Formula & Symmetry & expt. & Method & Average volume per atom [A^3/atom] \\
\hline
Au1 Bi2 K5 & R-3m & - & MACE-MPA-0+D3(BJ) (machine-learned potential) & 36.7 \\
C5H4AgN2O6Re & P21/c & volume = 12.73 Å³/atom (223 K, diffraction) & r2SCAN+rVV10 & 12.2 \\
ordered Sc2Te2.5S0.5 & P-1 & - & PET-OMAD-S (machine-learned potential) & 26.7 \\
Fe6 Ta5 Ti1 & Immm & - & r2SCAN meta-GGA & 14.2 \\
Ca3 O1 Te2 & P-3m1 & - & M06-SX & 25.6 \\
Ga2AlP2As & P3m1 & - & DFT (PBEsol) & 21.0 \\
Au2In & P63/mmc & - & DFT (PBEsol) & 18.6 \\
pyrite platinum diphosphide & - & volume = 15.40 Å³/atom (diffraction) & PET-MAD-S 1.6 (machine-learned potential) & 15.7 \\
La3YIr2 & C2/m & - & r2SCAN meta-GGA & 31.3 \\
Ag5 Ba2 Pm1 S6 & C2/m & - & r2SCAN meta-GGA & 23.6 \\
P5 Sc1 & P21/m & - & r2SCAN meta-GGA & 18.7 \\
Cs4La3BiS8 & R-3m & - & r2SCAN+rVV10 & 31.7 \\